First-principles data

Crystal, Space group, System, measured, Functional, Remark, Result
AgSnO(AsO4), "C2/c, No. 15", interstitial hydrogen atom (H_{i}), -, r²SCAN with HSE06 band edges, -, ε(+1/0) − Ev 2.25 eV; donor ionization energy (+1/0) 0.04 eV
Li(H2SeO3)(HSeO3), Pc, -, -, DFT (r2SCAN), -, principal EFG component Vzz at the Li site -0.048 ×10²¹ V/m²; ηQ(Li) 0.84; magnitude of the Li quadrupole coupling constant 0.046 MHz; max. NQR freq. (Li) 0.026 MHz
CdFe2Te4, "Pmn21, No. 31", -, -, DFT (r2SCAN), -, bulk modulus 25 GPa
Ca2Ni2O5, "P4/mmm, No. 123", -, -, MACE-MPA-0 (machine-learned potential), -, second-order elastic constant C44 43.81 GPa; Hill-averaged Poisson ratio 0.367; longitudinal wave speed cL in a polycrystal 6.059 km s⁻¹; transverse sound velocity vt of the polycrystalline aggregate 2.776 km s⁻¹; Debye temperature from elastic wave velocities 408.3 K
NbNiAs, "Pnma, No. 62", holes, -, r²SCAN+SOC, "The undoped crystal's own electrons and holes change the coefficient by 10 μV/K or more up to 10²¹ per cm³ at 300 K, up to 10²¹ at 600 K and up to 10²¹ at 900 K, and the second set's often at heavier doping and lower temperature too. Those values, of which some even have their sign reversed, hang on the overlap, and on giving electrons and holes the same relaxation time. r2SCAN can close a real gap. HSE06 gives these bands no gap", thermoelectric power at 600 K and a carrier density of 1e+18 cm⁻³ 4 μV/K; thermoelectric power at 600 K and a carrier density of 1e+19 cm⁻³ 5 μV/K; thermoelectric power at 600 K and a carrier density of 1e+20 cm⁻³ 9 μV/K; thermoelectric power at 600 K and a carrier density of 1e+21 cm⁻³ 37 μV/K
AlB3N3P, "R3m, No. 160", -, -, RPA@r²SCAN, -, ΔEf -0.69 eV/atom
gamma-Y2Si2O7, P21/c, "N on O's site, site 2a at 0 0 0", -, r²SCAN with HSE06 band edges, -, "zero-phonon line for electron capture in charge state 0 3.95 eV; lattice reorganization energy λ (e⁻ capture, initial q = 0) 1.29 eV; mean phonon energy ħω for electron capture at q = 0 85 meV; HR factor S, lower limit (e⁻ capture, charge state 0) 15.2; classical activation energy for non-radiative electron capture by a centre of charge 0 1.37 eV; PL peak position for radiative electron capture by the 0 charge state 2.66 eV"
In4S3, "Pnnm, No. 58", -, -, r²SCAN+rVV10 shifted to the HSE06 gap, -, refractive index extrapolated to infinite wavelength 3.18; high-frequency relative permittivity 10.1; n(589 nm) 3.83; birefringence Δn at long wavelengths 0.474; Δn at 589 nm 0.667; photon energy at which the direct absorption coefficient reaches 1 μm⁻¹ 1.07 eV
C2H7GdO8S, "P-1, No. 2", -, -, r²SCAN+rVV10, -, ΔEf -1.45 eV/atom
CrFeRh2, "I-4m2, No. 119", -, -, DFT (r2SCAN), -, "CIELAB lightness L* 83; redness (a*) 3; CIELAB yellow-blue coordinate b* -1; CIE 1976 a,b chroma 4"
Zn7Al, "P-6m2, No. 187", -, -, DFT (r2SCAN), -, "resistivity × MFP, worst axis 13.4 ×10⁻¹⁶ Ω m²"
CsCl-type GdCd, "Pm-3m, No. 221", -, -, DFT (r2SCAN), -, interband contribution to ε2 at 3 eV 10; interband contribution to ε2 at 5 eV 5.4
AgIn3Sb2Te2, P-4m2, "temperature: 300, mass of: Ag, mass: 63.5", -, "Boltzmann equation in r²SCAN+rVV10, with Ag's mass set to 63.5", -, "r²SCAN BTE mode-averaged phonon linewidth normalized by frequency at 300 K with mass substitution on one element 2.53 %; coherence fraction κC/(κP + κC) at 300 K from r2SCAN BTE calculations with one element's mass modified 2.46 %; 4-phonon to total scattering rate ratio τ_4ph⁻¹/τ_tot⁻¹ for heat-carrying modes with one element's mass rescaled (phonon BTE, r2SCAN, 300 K) 30.2 %; Λ50 at 300 K (phonon BTE, r2SCAN, mass of one element changed) 44.3 nm"
W3CoB3, "Cmcm, No. 63", -, -, DFT (r2SCAN), -, plasma energy 3.06 eV; Fermi velocity vF (rms) 3.05 ×10⁵ m/s; interconnect figure of merit ρλ 18.0 ×10⁻¹⁶ Ω m²; minimum plasma frequency 2.66 eV; max. plasma freq. 3.41 eV; ρ0λ along the best axis 14.3 ×10⁻¹⁶ Ω m²
Ba3NiRu2O9, "P63/mmc, No. 194", -, -, r²SCAN+U, -, E_hull 0.0 meV/atom; density ρ 6.68 g/cc
CaPdAgZn, "R3m, No. 160", -, -, DFT (r2SCAN), -, "CIELAB lightness L* 84; redness (a*) -1; CIELAB yellow-blue coordinate b* 17; CIE 1976 a,b chroma 17"
Ag2FeSbO6, "P21/c, No. 14", -, -, r²SCAN+U, -, bandgap pressure coefficient αP -2.7 meV/GPa; computed band-gap deformation potential dE_g/d ln V 0.44 eV; computed change in the smallest direct energy gap per unit volumetric strain 0.25 eV; slope of ln(magnetic moment) vs. ln(volume) 0.10; incompressibility K 161 GPa
xenotime-type lutetium phosphate, -, at 4 GPa, "LuPO4 (I41/amd) at ambient pressure: thermal conductivity 11.97 W/(m K) (polycrystal, 98% dense, 293 K, from thermal diffusivity and specific heat)", DFT (r2SCAN), -, "lowest ω_opt(Γ) (< 0 if imaginary) 102.9 cm-1; mean phonon thermal conductivity κph at a temperature of 300 K 18.40 W/(m K); κ_lat ⊥ c at 300 K 17.16 W/(m K); κL,c(300 K) 20.89 W/(m K); lattice thermal conductivity (κxx + κyy + κzz)/3 at 300 K with one isotope per element 18.42 W/(m K)"
BaGa2GeO6, "C2/c, No. 15", -, -, DFT (r2SCAN), has imaginary modes, high-frequency relative permittivity 3.17; real part of the refractive index 1.78; Δn 0.107; reflectance in the transparent region below the gap 0.079; optical polarizability 15.3 Å³ per formula unit; max. polar LO freq. 917 cm-1
Zn4S3Te (11-20) surface, "R3m, No. 160", 7.8 Å film, -, r²SCAN+D3(BJ)-ATM, -, surface energy γ 0.45 J/m2
Ba2Mg4Sn3Ge, P-4m2, -, -, DFT (r2SCAN), -, principal EFG component Vzz at the Ba site 2.73 ×10²¹ V/m²; ηQ(Ba) 0.26; magnitude of the Ba quadrupole coupling constant 15.6 MHz; max. NQR freq. (Ba) 7.88 MHz; principal EFG component Vzz at the Ge site -17.0 ×10²¹ V/m²; ηQ(Ge) 0.00
a-Si15Se85, -, -, -, r²SCAN+rVV10, a learned potential made the glass, average Born effective charge of Se -0.40 e; average Born effective charge of Si 2.28 e
RbAgSe4, "P212121, No. 19", "oxygen dopant on a selenium site (O_{Se}), site 4a at 0.19 0.86 0.1, in the growth that favours it most", -, r²SCAN+rVV10 with HSE06 band edges, further charges may be stable, E_form at the VBM (q = +2) 1.12 eV; E_form at the VBM (q = +1) 1.27 eV; E_form at the VBM (q = 0) 1.20 eV
Li2NiSnO4, "P2/m, No. 10", "temperature: 300, grain: 20, mass of: Li, mass: 1.0", -, "Boltzmann equation in r²SCAN, with Li's mass set to 1", without scattering by spins, "κl,b (300 K, BTE, r2SCAN, mass substitution on one element) 9.27 W/(m K); c-axis lattice thermal conductivity at 300 K from the Boltzmann transport equation in r2SCAN with the atomic mass of one element altered 3.69 W/(m K); average lattice thermal conductivity at 300 K for a grain size of 20 nm (BTE, r2SCAN, atomic mass of one element modified) 3.66 W/(m K)"